DFT results

Within DD-RSH-CAM, monoclinic ordered Ga₀.₇₅Al₀.₂₅N [Pm, No. 6] is found to have a calculated DD-RSH-CAM band gap of 4.31 eV. Measurements on Ga0.75Al0.25N (alloy, P63mc) find a band gap of 3.95 eV (film, 106 nm, 300 K, spectroscopic ellipsometry).
Within DD-RSH-CAM, rhombohedral Sn₂O₃ [R3̄, No. 148] is found to have a calculated DD-RSH-CAM band gap of 3.87 eV.
cubic ordered Hg₀.₂₅Cd₀.₇₅Se [P4̄3m, No. 215] was studied in DD-RSH-CAM, where its calculated DD-RSH-CAM band gap equals 1.50 eV.